{"formula": "Y5B", "sg": "Pmmn", "xc": "DFT-r2SCAN", "remark": "the magnetic order is undecided", "magnetic moment [μ_B/atom]": 0.44}
{"formula": "MnGeTe4", "sg": "C2/m", "xc": "optB86b-vdW", "magnetic moment [μ_B/atom]": 0.39}
{"formula": "KMnPuSe3", "sg": "Cmcm", "xc": "r2SCAN+rVV10", "magnetic moment [μ_B/atom]": 0.00}
{"formula": "Al5FePdSr", "sg": "Imm2", "xc": "DFT-r2SCAN", "magnetic moment [μ_B/atom]": 0.28}
{"formula": "CoMg", "sg": "P4/mmm", "xc": "DFT-r2SCAN", "magnetic moment [μ_B/atom]": 0.90}
{"formula": "Pt2Re", "sg": "P-3m1", "xc": "DFT (LDA)", "magnetic moment [μ_B/atom]": 0.00}
{"formula": "FeLa2KO6", "sg": "R-3", "xc": "PBEsol+SOC", "magnetic moment [μ_B/atom]": 0.30}
{"formula": "ZnZrY2", "sg": "P4/mmm", "xc": "DFT-r2SCAN", "magnetic moment [μ_B/atom]": 0.00}
{"formula": "IrRuY", "sg": "Imma", "xc": "DFT-r2SCAN", "magnetic moment [μ_B/atom]": 0.10}
{"formula": "PtRhFeV", "sg": "Pmmm", "case": "uniaxial strain ∥ [001]: +0.5%", "xc": "DFT-r2SCAN", "remark": "doubtful", "magnetic moment [μ_B/atom]": 0.42}
{"formula": "SnIn4Mg", "sg": "P-6m2", "xc": "r2SCAN+rVV10", "magnetic moment [μ_B/atom]": 0.00}
{"formula": "GdAg2InO4", "sg": "P-3m1", "xc": "DFT-r2SCAN", "magnetic moment [μ_B/atom]": 0.00}
{"formula": "SnAlFe", "sg": "I4mm", "case": "under biaxial strain of +2.25% in the (001) plane", "xc": "DFT (LDA)", "magnetic moment [μ_B/atom]": 0.31}
{"formula": "β-VAg3O4", "xc": "DFT-r2SCAN", "magnetic moment [μ_B/atom]": 0.00}
{"formula": "Cd8Te7S", "sg": "F-43m", "xc": "DFT-HSE06", "magnetic moment [μ_B/atom]": 0.00}
{"formula": "RhPrGe", "sg": "Pnma", "xc": "DFT-r2SCAN", "remark": "4f moments left out", "magnetic moment [μ_B/atom]": 0.00}
{"formula": "Ti2NaCl9", "sg": "P63/m", "xc": "r2SCAN+U+rVV10", "magnetic moment [μ_B/atom]": 0.00}
{"formula": "Co3Si6H", "sg": "P-3m1", "xc": "DFT-r2SCAN", "magnetic moment [μ_B/atom]": 0.00}
{"formula": "Ruddlesden–Popper Ru2Sr3O7", "sg": "Ccce", "xc": "DFT-r2SCAN", "magnetic moment [μ_B/atom]": 0.33}
{"formula": "NiGdO3", "sg": "Pnma", "xc": "DFT-r2SCAN", "magnetic moment [μ_B/atom]": 1.60, "measured": "saturation moment per atom 1.5 μB (powder, in a saturating field, 2 K, magnetization to 14 T)"}
{"formula": "Au6MnZr", "sg": "C2/m", "xc": "DFT-r2SCAN", "magnetic moment [μ_B/atom]": 0.56}
{"formula": "SrPd6P2", "sg": "Pa-3", "xc": "DFT-r2SCAN", "magnetic moment [μ_B/atom]": 0.00}
{"formula": "MoV3Ba2O4F17", "sg": "P1", "xc": "DFT-HSE06", "magnetic moment [μ_B/atom]": 0.00}
{"formula": "monoclinic IrBaO3", "sg": "C2/m", "xc": "DFT-r2SCAN", "magnetic moment [μ_B/atom]": 0.00, "measured": "net moment 0.006 μB/atom (a weak ferromagnet's, saturated only at 20 T, at 5 K)"}